{"compound": "Ba7Bi3O2", "space_group": "#139", "method": "r²SCAN", "formation enthalpy [eV/atom]": -1.70}
{"compound": "C9H13ClN2O6", "space_group": "#4", "method": "r2SCAN+rVV10", "formation enthalpy [eV/atom]": -0.45}
{"compound": "ZnMn4O8", "space_group": "#166", "method": "r²SCAN", "formation enthalpy [eV/atom]": -1.90}
{"compound": "lanthanum diantimonide", "space_group": "#129", "method": "PET-OMat-S (machine-learned potential)", "formation enthalpy [eV/atom]": -0.78, "observed": "LaSb2 (Cmce): formation enthalpy -276 kJ/mol, or -0.954 eV/atom (300 K, direct-reaction isoperibol calorimetry)"}
{"compound": "MgHfZr", "space_group": "P2/m", "system": "1 + 1 superlattice", "method": "LAK", "remark": "doubtful: it includes the strain energy of another functional's geometry", "formation enthalpy [eV/atom]": 0.04}
{"compound": "BGSe", "space_group": "#7", "method": "r²SCAN", "formation enthalpy [eV/atom]": -1.03}
{"compound": "LaMg4Rh2", "space_group": "P42/mnm", "method": "r²SCAN", "formation enthalpy [eV/atom]": -0.45}
{"compound": "BaPtZn2Ga", "space_group": "Imm2", "method": "r²SCAN", "formation enthalpy [eV/atom]": -0.54}
{"compound": "Na3W4O12", "space_group": "#204", "method": "r²SCAN", "formation enthalpy [eV/atom]": -2.33}
{"compound": "La2Ag3ZnIn4", "space_group": "P-4m2", "method": "r²SCAN", "formation enthalpy [eV/atom]": -0.41}
{"compound": "CoGe4As2", "space_group": "#164", "method": "r²SCAN", "formation enthalpy [eV/atom]": 0.14}
{"compound": "δ-Pu", "space_group": "Fm-3m", "method": "r²SCAN", "formation enthalpy [eV/atom]": 0.00}
{"compound": "Mn4GaAlN2", "space_group": "#187", "method": "RPA@PBEsol", "remark": "doubtful: it includes the strain energy of another functional's geometry", "formation enthalpy [eV/atom]": -0.25}
{"compound": "beryllium diphosphide", "space_group": "#14", "method": "PET-OMAD-S (machine-learned potential)", "formation enthalpy [eV/atom]": -0.33}
{"compound": "GaB4As4Sb", "space_group": "I-4", "method": "r2SCAN+rVV10+SOC", "formation enthalpy [eV/atom]": -0.02}
{"compound": "Ag2Zn2Ga5", "space_group": "P-1", "method": "r²SCAN", "formation enthalpy [eV/atom]": 0.07}
{"compound": "W3NbSi8", "space_group": "Cmmm", "method": "rev-vdW-DF2", "remark": "doubtful: it includes the strain energy of another functional's geometry", "formation enthalpy [eV/atom]": -0.31}
{"compound": "C4H2Cl2N4O3", "space_group": "P21/c", "method": "r2SCAN+rVV10", "formation enthalpy [eV/atom]": -0.02}
{"compound": "AlVMoO7", "space_group": "#62", "method": "r²SCAN", "formation enthalpy [eV/atom]": -2.54}
{"compound": "CuAlSn2As4", "space_group": "#82", "method": "r²SCAN", "formation enthalpy [eV/atom]": -0.23}
{"compound": "Zr4Zn2S", "space_group": "#12", "method": "GGA-PBEsol", "formation enthalpy [eV/atom]": -0.68}
{"compound": "high-temperature monoclinic Bi2MoO6", "method": "GGA-PBE", "formation enthalpy [eV/atom]": -1.62}
{"compound": "K2NaNpF6", "space_group": "P21/c", "method": "r2SCAN+U", "formation enthalpy [eV/atom]": -3.39}
{"compound": "CuPtAgAl", "space_group": "#216", "method": "RPA@PBEsol", "remark": "doubtful: it includes the strain energy of another functional's geometry", "formation enthalpy [eV/atom]": -0.21}
{"compound": "Zn3O", "space_group": "#143", "method": "r²SCAN", "formation enthalpy [eV/atom]": -0.77}
{"compound": "TiPdAs", "space_group": "#189", "method": "r2SCAN+rVV10", "formation enthalpy [eV/atom]": -0.80}
{"compound": "gadolinium fluoride", "space_group": "#62", "method": "r²SCAN", "formation enthalpy [eV/atom]": -4.41, "observed": "formation enthalpy -1699 kJ/mol (orthorhombic, 298 K)"}
{"compound": "RuP3", "space_group": "#2", "method": "r²SCAN", "formation enthalpy [eV/atom]": -0.61}
{"compound": "rock-salt AgBr", "space_group": "Fm-3m", "method": "BEEF-vdW", "formation enthalpy [eV/atom]": -0.39, "observed": "formation enthalpy -100.4 kJ/mol (bromargyrite, 298 K)"}
{"compound": "YGa2Sn2", "space_group": "Cmcm", "method": "r²SCAN", "formation enthalpy [eV/atom]": -0.30}
{"compound": "Ca8Pt2Ga", "space_group": "#12", "method": "r²SCAN", "formation enthalpy [eV/atom]": -0.51}
{"compound": "D022 niobium trialuminide", "space_group": "#139", "method": "vdW-DF-cx", "formation enthalpy [eV/atom]": -0.42}